Simulation summary

Formula & Space group & System & measured & Method & Remark & Result \\
\hline
V2S3 & P21/m & - & - & r2SCAN & - & elongation of the equilibrium morphology 1.03; degree of flatness of the equilibrium particle shape 2.51; fraction of the Wulff shape covered by the predominant {hkl} family 57 %; area-weighted mean surface energy from the Wulff construction 0.47 J/m^2; E$_{form}$ (5 nm NP) -1.137 eV atom⁻¹; sphericity of the Wulff shape 0.75 \\
RbSnSeS$_2$ & No. 2 & - & - & r2SCAN+rVV10 & - & avg. Bader charge (Rb) 0.83 e; avg. Bader charge (Sn) 1.58 e; avg. Bader charge (Se) -0.45 e; avg. Bader charge (S) -0.98 e \\
CaTa2O6 & C2/m & at 600 K & - & r2SCAN & - & 3rd-order/2nd-order force ratio in percent for thermal displacements with classical statistics 20; four-phonon scattering as a percentage of all scattering of heat-carrying phonons 10; 100 × κ$_C$/(κ$_P$ + κ$_C$) 11 \\
Cu$_3$Au$_2$Ga intermetallic & No. 65 & - & - & r2SCAN & - & copper 3d occupation number per atom 9.8; occupied Cu 3d band center relative to the Fermi level -2.99 eV; gold 5d occupation number per atom 9.7; occupied Au 5d band center relative to the Fermi level -4.91 eV; gallium 4s occupation number per atom 1.3; occupied Ga 4s band center relative to the Fermi level -6.99 eV \\
Rb2ZnI4 & P21/m & (010) surface, ending in I over Rb2ZnI2, from the bulk band edges & - & HSE06 & - & conduction band minimum below the vacuum level 2.5 eV \\
Co$_3$CuAl$_2$ intermetallic & No. 99 & -3% biaxial strain in the (001) plane & - & LDA & - & density of electronic states g(E) within roughly 0.2 eV on either side of the Fermi level 0.802 states/eV per atom; spin polarization near E$_F$ -36.50 %; largest on-site spin moment 1.205 μ_B \\
K2SbF5 & P21/c & - & - & r2SCAN & - & avg. Bader charge (K) 0.90 e; avg. Bader charge (Sb) 2.18 e; avg. Bader charge (F) -0.80 e \\
Bi$_2$MgMnS$_4$Cl$_2$ & No. 12 & - & - & HSE06 & - & computed energy gap 2.5 eV \\
Zr$_5$AlPb$_2$ intermetallic & No. 140 & (101) slab, 12.3 Å film & - & r2SCAN & - & density of electronic states g(E) within roughly 0.2 eV on either side of the Fermi level 0.952 states/eV per atom \\
P4/mmm NbIr(100) on I-42d ZnSnP2(110) & - & - & - & r2SCAN+rVV10 & this method failed a lab check: work of separation & work of interfacial separation 3.46 J/m^2 \\
Mg2Zn2TeS3 & Cm & - & - & HSE06 & - & computed lowest direct band-gap energy E$_{dir}$ 2.513 eV \\
hafnium boride (Hf$_2$B) & No. 166 & - & - & r2SCAN & - & density of electronic states g(E) within roughly 0.4 eV on either side of the Fermi level 0.533 states/eV per atom \\
copper neptunium chloride (Cu$_2$NpCl$_6$) & No. 14 & - & - & r2SCAN+U+rVV10 & - & volume 24 Å³ per atom \\
Rb$_3$P$_2$Cl$_9$ & No. 164 & - & - & r2SCAN+rVV10 shifted to the HSE06 gap & - & RI at 589 nm (polarization ⊥ c) 2.29; real part of the refractive index for E ∥ c at 589 nm 2.27 \\
CAl$_4$Br$_6$O & No. 160 & - & - & HSE06+D3(BJ) & - & computed lowest direct band-gap energy E$_{dir}$ 2.977 eV \\
tantalum titanium silicide (TaTiSi) & No. 129 & - & - & r2SCAN & - & E$_{form}$ -0.5 eV atom⁻¹ \\
NH$_4$Be$_2$(BO$_3$)F$_2$ & No. 146 & - & NH4Be2(BO3)F2 (R32): optical gap = 8.12 eV (UV absorption edge) & HSE06 & - & computed energy gap 8.1 eV \\
Zr$_5$Mn$_4$Ni intermetallic & No. 123 & - & - & r2SCAN & metallic, and in good metals electrons carry most of the heat & B/G 1.97; speed of sound (longitudinal) 4.81 km/s; transverse sound velocity 2.65 km/s; average elastic wave velocity v$_m$ 2.95 km/s; T$_D$ 333 K; κ$_{ph}$,min 0.81 W m⁻¹ K⁻¹ \\
Mg3Ni4As4 & Immm & - & - & r2SCAN & - & nickel 3d occupation number per atom 8.9; occupied Ni 3d band center relative to the Fermi level -2.10 eV; arsenic 4s occupation number per atom 1.7; occupied As 4s band center relative to the Fermi level -12.13 eV; arsenic 4p occupation number per atom 4.3; occupied As 4p band center relative to the Fermi level -4.46 eV \\
NiAu$_3$ intermetallic & No. 123 & - & - & r2SCAN+SOC & doubtful: the average over energy may be far from the value at the Fermi level itself, and can even change the other way & density of electronic states g(E) within roughly 0.4 eV on either side of the Fermi level 0.848 states/eV per atom \\
sodium strontium actinium oxide (NaSr$_2$AcO$_4$) & No. 10 & - & - & HSE06 & - & computed energy gap 4.0 eV \\
MoCo intermetallic & No. 166 & - & - & rSCAN & not the ground state & volume 14 Å³ per atom \\
BaTiPN & No. 129 & - & - & r2SCAN & - & density of electronic states g(E) within roughly 0.4 eV on either side of the Fermi level 0.128 states/eV per atom; excess enthalpy over a mechanical mixture of P4/nmm BaTiN$_2$ and P4/nmm BaTiP$_2$ 141.4 meV atom⁻¹ \\
strontium cobalt iron oxide (Sr$_3$CoFe$_2$O$_9$) & No. 12 & - & - & r2SCAN+U & - & EFG V$_{zz}$ (Co) 8.90 ×10²¹ V/m²; EFG asymmetry parameter η at the Co site 0.05; magnitude of e²qQ/h at the Co site 90.4 MHz; highest Co NQR frequency 19.4 MHz; EFG V$_{zz}$ (Fe) 2.53 ×10²¹ V/m²; EFG asymmetry parameter η at the Fe site 0.00 \\